Crystal & Symmetry & System & Method & Remark & Electron-phonon resistivity at 300 K [μΩ-cm] & experimental value \\
\hline
MoSi8TaW2 & Cmmm & - & DFT (r2SCAN) & - & 25.7 & - \\
LaNi2Sn & R-3m & - & DFT-PBEsol & - & 30.3 & - \\
La3N6Ta2 & I4/mmm & - & DFT (r2SCAN) & - & 51.0 & - \\
LaMgSn & P4/nmm & - & DFT-PBEsol & - & 66.5 & - \\
shandite-type Ni3S2Sn2 & - & - & PBEsol with spin–orbit coupling & - & 43.0 & resistivity = 40 μΩ cm (polycrystal, 98% dense, 300 K, Linseis LSR3-800) \\
CuGaGe & F-43m & - & DFT (r2SCAN) & - & 10.4 & - \\
BaCuSi & P63/mmc & - & DFT (r2SCAN) & - & 28.1 & - \\
Ag3Au3Sn2 & P-6m2 & on the lattice of Ni3Ag3Sn2 & DFT-PBEsol & - & 6.4 & - \\
AuCuGe2Lu2 & P3m1 & - & DFT (r2SCAN) & doubtful & 50.2 & - \\
AlC3Hf4 & P63/mmc & - & DFT (r2SCAN) & - & 19.9 & - \\
CPRu2Tb & Cmcm & - & DFT (r2SCAN) & - & 30.0 & - \\
Ca2PdZn2 & Immm & - & DFT (r2SCAN) & - & 19.6 & - \\
AgBiPd2 & Fm-3m & - & DFT (r2SCAN) & - & 23.0 & - \\
BiSc3Te2 & I4/mmm & - & DFT (r2SCAN) & - & 47.0 & - \\
B4Co2Mo & Immm & - & DFT (r2SCAN) & - & 11.0 & - \\
La3SnTe2 & Immm & - & DFT (r2SCAN) & - & 28.0 & - \\